{"compound": "Ag4CuAuNb2Te8", "space_group": "No. 119", "system": "at 4.5 gigapascals", "method": "PBEsol", "V/N [Å3/atom]": 26.0}
{"compound": "Ti2MoAu", "space_group": "No. 225", "method": "PBEsol", "V/N [Å3/atom]": 15.7}
{"compound": "MgGeF6·6H2O", "space_group": "No. 14", "expt.": "volume = 10.17 Å³/atom (diffraction)", "method": "r²SCAN+rVV10", "V/N [Å3/atom]": 9.7}
{"compound": "YAuSnS3", "space_group": "No. 62", "method": "r2SCAN", "V/N [Å3/atom]": 24.1}
{"compound": "LaNiBN", "space_group": "P4/nmm", "expt.": "volume = 13.29 Å³/atom (diffraction)", "method": "BLYP", "V/N [Å3/atom]": 13.8}
{"compound": "Ba2Pd3In5", "space_group": "No. 72", "method": "r2SCAN", "V/N [Å3/atom]": 26.0}
{"compound": "Cs2ThCl5I", "space_group": "No. 107", "method": "r2SCAN", "V/N [Å3/atom]": 38.6}
{"compound": "Al3Co2", "space_group": "No. 164", "method": "EAM (force field)", "V/N [Å3/atom]": 13.5}
{"compound": "Ta2ZnGa3", "space_group": "No. 166", "method": "PBEsol", "V/N [Å3/atom]": 14.8}
{"compound": "LaEuPd4Si4", "space_group": "No. 123", "method": "r2SCAN", "V/N [Å3/atom]": 18.1}
{"compound": "C28H2O10N28S4", "space_group": "No. 12", "method": "HSE06+D3", "V/N [Å3/atom]": 12.9}
{"compound": "AuHg2BSe2S2", "space_group": "No. 31", "method": "SevenNet-l3i5 (machine-learned potential)", "remark": "doubtful: it relaxed to a cell whose proportions differ from the given one's by over 8%", "V/N [Å3/atom]": 23.8}
{"compound": "Au2NiSn", "space_group": "No. 123", "method": "MACE-MPA-0 (machine-learned potential)", "V/N [Å3/atom]": 18.0}
{"compound": "BaSr5Sn2Te8", "space_group": "No. 38", "method": "PET-OMAD-S (machine-learned potential)", "V/N [Å3/atom]": 35.9}
{"compound": "CoNi2Ga", "space_group": "P4/mmm", "method": "mBEEF", "V/N [Å3/atom]": 11.3}
{"compound": "Cs3RbK2P2", "space_group": "No. 156", "method": "PBEsol", "V/N [Å3/atom]": 39.4}
{"compound": "Hf3Zr", "space_group": "Pmm2", "method": "r2SCAN", "V/N [Å3/atom]": 22.6}
{"compound": "Mg2PtSi2", "space_group": "No. 127", "method": "PET-OMAD-S (machine-learned potential)", "V/N [Å3/atom]": 16.5}
{"compound": "Ti4NbRu", "space_group": "C2/m", "method": "r2SCAN", "V/N [Å3/atom]": 16.3}
{"compound": "Cu4NiSn", "space_group": "No. 5", "method": "PBEsol", "V/N [Å3/atom]": 12.7}
{"compound": "TaFePd6", "space_group": "No. 123", "method": "r2SCAN", "V/N [Å3/atom]": 14.8}
{"compound": "Fe2CoGe", "space_group": "No. 123", "system": "+0.5% equibiaxial strain in (100)", "method": "HSE06", "V/N [Å3/atom]": 12.9}
{"compound": "CdSiBi2", "space_group": "No. 122", "system": "uniaxial strain ∥ [100]: +1%", "method": "LDA", "V/N [Å3/atom]": 32.0}
{"compound": "Hf0.733Np0.267N", "space_group": "No. 225", "system": "substitutionally disordered alloy", "method": "r2SCAN", "V/N [Å3/atom]": 12.4}